Simulation summary

* alpha-Mg₃Sb₂, biaxially strained by -1.5% in the (0001) plane: r2SCAN meta-GGA unit cell dimension a 4.499 Å, unit-cell edge length c 7.296 Å, density 4.108 g/cm^3, average distance from each atom to its closest neighbor 2.852 Å, shortest center-to-vertex distance in the Sb coordination polyhedron 2.795 Å, largest Sb–ligand distance in the first coordination shell 3.083 Å [measured: unstrained Mg3Sb2 (P-3m1): a = 4.57, c = 7.22 Å; unstrained Mg3Sb2 (α, P-3m1): density 4.088 g/cm³]
* Eu2O2Br (C2/m): DFT (PBE) calculated energy gap 0.0 eV
* TaWNbRu (F-43m): DFT-LDA calculated energy gap 0.0 eV
* CsCl-type CdCa: RPBE mean density of states in a window of roughly ±0.2 eV centred on EF 0.708 states/eV per atom, Fermi velocity averaged over the Fermi surface 6.839 10⁵ m/s, ħω_p (directional average) 6.025 eV, directionally averaged resistivity–mean free path product 11.06 10⁻¹⁶ Ω m²
* AuCu3-type Sn₃Y (Pm3̄m): isotropic Eliashberg theory in r2SCAN isotropic Eliashberg Tc 7.5 K
* rhombohedral AlGaO₃ (R3m): HSE06@PBE calculated Eg (direct) 3.637 eV [measured: AlGaO3 (alloy, R-3c): band gap 6.45 eV (film, XPS energy-loss onset)]
* MgV7O8 (Fm-3m): r2SCAN meta-GGA maximum magnetic moment on an individual atom 2.14 μ_B, magnetisation μ0M 0.00 T, ferromagnetic stabilization energy relative to the lowest competing magnetic order -392 meV per magnetic atom
* In2AlN3 (P-3m1), -1.2% uniaxial strain along [0001]: DFT (PBEsol) mean strain normal to the load axis 0.242 %